When ZnBeS2 (I-42d) is calculated with HSE, the heat of formation is -1.07 eV/atom.
We ran r²SCAN on GdTa3O9 (Pnma) and found that its energy offset ΔE to the next same-spin valence band is 0.04 eV.
We ran r²SCAN on SrMg12 (I4/mmm) and found that its density of electronic states at ε_F is 0.34 per eV per atom.
When LiBi2NbO6 (P2_1/c) is calculated with r²SCAN, the volume is 12.8 Å3/atom.
We ran r2SCAN+rVV10 on a (116)-oriented surface of chalcopyrite magnesium germanium diarsenide and found that its surface energy γ is 0.85 J/m2.
We ran r2SCAN+rVV10 on I4/mmm Sr3Ti2O7(001) on Pnma BaCl2(001) and found that its work of separation per unit area is 0.629 J/m2, its shortest interatomic distance across the interface is 2.64 angstrom and its interfacial dipole is -0.764 eV.
When CoRh5 (P2/m) is calculated with r²SCAN, the net magnetic moment μ is 0.00 μB per atom.
When Hf2ZrCo2Ga6 (Pmmn) is calculated with GGA-PBE, the largest atomic spin magnetic moment is 0.680 Bohr magnetons.
When CoSn2 (cobalt distannide) (Fm-3m) (-0.5% equibiaxial strain in (001)) is calculated with HSE, the volume is 18.8 Å3/atom. Experiment gives unstrained CoSn2 (I4/mcm) a volume of 18.42 Å³/atom (diffraction).
We ran r²SCAN on MoFeNiRh (I-4m2) and found that its volume is 12.9 Å3/atom.
We ran r²SCAN on the (101) surface of Sc2Cu2Sn (P4/mbm) (4.7 Å film) and found that its density of states within about 0.2 eV of the Fermi energy is 0.963 states/eV per atom.
We ran HSE on SiO2/4H-SiC(0001) junction with an interfacial F interstitial (1.74×10¹⁴/cm²) (remark: a nearly equal site gives another shift; energies inside the oxide are probably several eV too high; an idealized interface; this method failed its lab check) and found that its interstitial impurity energy in bulk 4H-SiC relative to the main interface site is 3.03 eV, its interstitial site energy at the interface, referenced to the main interface site is 0.00 eV and its energy of the interstitial configuration in the interior of the SiO2 layer, measured from the primary interface site is 0.49 eV.
When LaBiO3 (R3c) is calculated with r2SCAN+rVV10, the r2SCAN phonon thermal conductivity in the a direction at 300 K from Boltzmann transport theory is 2.81 W/(m·K), the lattice thermal cond. κ_latt ∥ b (T = 300 K, r2SCAN, Boltzmann eq.) is 2.81 W/(m·K), the lattice thermal conductivity along [001] at 300 K obtained by solving the BTE with r2SCAN force constants is 2.60 W/(m·K), the phonon MFP at 50% of cumulative κ_L at 300 K from the Boltzmann transport equation with r2SCAN is 14.6 nm, the Tr(κ_L)/3 of the isotopically pure material at 300 K (BTE, r2SCAN functional) is 2.74 W/(m·K) and the four-phonon scattering rate of heat-carrying phonons normalized to their total rate at 300 K (Boltzmann equation, r2SCAN functional) is 8.9 %.
When PdZnInGa (Cm) is calculated with r²SCAN, the lightness (L*) is 86, the a* is 0.00, the b* is 4 and the C* is 4.
When a vertical SiH/GaSe heterostructure of monolayers is calculated with r2SCAN+rVV10 with HSE06 band edges (remark: this method failed a lab check: barrier for holes), the barrier height for holes going from GaSe to SiH is -0.776 eV.
We ran r2SCAN+U on CuV2(PO4)3 (C2) and found that its volume is 12.3 Å3/atom.
When Zr3Ti4 (P6_3/m) is calculated with r²SCAN, the calculated E_gap is 0.00 eV.
We ran vdW-DF3-opt2 on W3Co2Al3 (P-62m) and found that its volume is 14.3 Å3/atom.
When Ga2Ge2O7 (P21/c) is calculated with r²SCAN, the principal EFG component V_zz at the Ga site is -5.93 ×10²¹ V/m², the η_Q(Ga) is 0.46, the Ga quadrupolar coupling constant C_Q (absolute value) is 24.5 MHz, the frequency of the uppermost Ga NQR line is 12.7 MHz, the principal EFG component V_zz at the Ge site is -6.89 ×10²¹ V/m² and the η_Q(Ge) is 0.62.
When TiPdAs (Pnma) is calculated with HSE, the calculated E_gap is 0.00 eV.
When Sr2CuGaO3S (P4/nmm) is calculated with r²SCAN (remark: without LO-TO splitting), the maximum zone-center phonon frequency (no LO-TO splitting) is 641 cm^-1.
We ran r²SCAN on a (10-11)-oriented surface of Mg4YCu2 (R-3m) (8.1-Å-thick slab) and found that its electron work function is 3.67 eV.
When KInTe2 (I4/mcm) (temperature: 300, mass of: K, mass: 85.5) is calculated with Boltzmann equation in r2SCAN+rVV10, with K's mass set to 85.5, the relative coherence contribution to the lattice thermal conductivity at 300 K (BTE, r2SCAN, one element's mass changed) is 5.00 %, the four-phonon scattering fraction for heat-carrying modes at 300 K from the Boltzmann transport equation with r2SCAN and an altered atomic mass for one element is 16.0 %, the mean free path Λ_50 at which the normalized cumulative κ_lat reaches 0.5 (r²SCAN BTE, one element's mass modified, T = 300 K) is 14.5 nm, the r2SCAN phonon thermal conductivity in the a direction at 300 K from Boltzmann transport theory with one element's mass artificially altered is 0.91 W/(m·K), the κ_L along b at 300 K (r2SCAN, phonon BTE, modified mass for one element) is 0.91 W/(m·K) and the phonon thermal conductivity in the c direction at 300 K from the BTE with r2SCAN force constants and one element assigned a different mass is 2.26 W/(m·K).
We ran diffusion Monte Carlo on cohesion (with LDA's fixed nodes) on NaCl-type barium monoxide and found that its DMC atomization energy per atom is 5.08 eV/atom. Experiment gives it a cohesive energy of 983 kJ/mol, or 5.09 eV per atom (298 K, standard enthalpy of atomisation).